Simulation summary

At the PBEsol level, cubic CaF2 (Fm-3m) shows a volume of 13.3 Å³/atom. Experiment gives it a volume of 13.59 Å³/atom (diffraction).
At the PBE level, cubic TaV3 (Fm-3m) shows a volume of 14.7 Å³/atom.
At the PBEsol level, trigonal SrGaSiH (P3m1) ((0001)-plane biaxial strain: +1%) shows a volume of 18.2 Å³/atom. When unstrained SrGaSiH (P3m1) is measured, the volume is 19.00 Å³/atom (diffraction).
At the r2SCAN+rVV10 level, tetragonal Li2Sr2Y3As3 (I4/mmm) (spin-unpolarized) shows a volume of 31.8 Å³/atom.
At the r2SCAN level, monoclinic LaSBr (P21/c) shows a volume of 30.1 Å³/atom.
At the PBE+U level, hexagonal RbFeAs3O9 (P-6c2) shows a volume of 16.7 Å³/atom.
According to vdW-DF3-opt2, triclinic PdSeS (P-1) has a volume of 20.3 Å³/atom.
According to PBEsol, tetragonal PbTiO3 ((001)-plane biaxial strain: -2%) has a volume of 13.0 Å³/atom. In experiments on unstrained PbTiO3 (P4mm), the volume is 12.66 Å³/atom (90 K, diffraction).
According to LDA, cubic KF (Fm-3m) has a volume of 17.3 Å³/atom. Experiment gives KF (Fm-3m) a volume of 19.11 Å³/atom (diffraction).
According to r2SCAN, PrAlO3 (R-3c) has a volume of 10.7 Å³/atom. When PrAlO3 (R-3c) is measured, the volume is 10.78 Å³/atom (diffraction).
At the r2SCAN level, Pd shows a volume of 14.9 Å³/atom. In experiments on it, the volume is 14.71 Å³/atom (diffraction).
At the PBE level, alpha-Sn (Fd-3m) (uniaxially strained by -1% along [111]) shows a volume of 37.1 Å³/atom. Experiment gives unstrained Sn (Fd-3m) a volume of 34.19 Å³/atom (diffraction).
According to PBE, tetragonal La2NiZnSb4 (P-4m2) has a volume of 25.3 Å³/atom.
According to r2SCAN, hexagonal RaSn5 (P6/mmm) has a volume of 31.6 Å³/atom.
At the r2SCAN level, triclinic CaTi2O5 (P-1) shows a volume of 11.4 Å³/atom.
According to PBE, As2O3 (P-421c) has a volume of 23.1 Å³/atom. As measured, As2O3 (P21/c) has a volume of 15.74 Å³/atom (diffraction).
According to PBE, cubic Ba2NiCl6 (Fm-3m) has a volume of 25.2 Å³/atom.
At the PBEsol level, Ga2BAs2Sb (I-4m2) shows a volume of 21.1 Å³/atom.
At the r2SCAN+rVV10 level, monoclinic PdPtSeBr2 (Cm) shows a volume of 24.2 Å³/atom.
According to MACE-MPA-0 (machine-learned potential), orthorhombic B4N3As (Pmm2) ((100)-plane biaxial strain: +1%) has a volume of 7.8 Å³/atom.
According to r2SCAN+U, alpha-Hg2MoO4 has a volume of 16.4 Å³/atom.
According to r2SCAN, stannite Cu2CdSnTe4 has a volume of 30.3 Å³/atom.
At the r2SCAN+rVV10 level, rhombohedral RbBr2Cl (R3m) shows a volume of 31.4 Å³/atom.
At the rev-vdW-DF2 level, monoclinic (CF4)(ClF3) (Cm) shows a volume of 15.3 Å³/atom.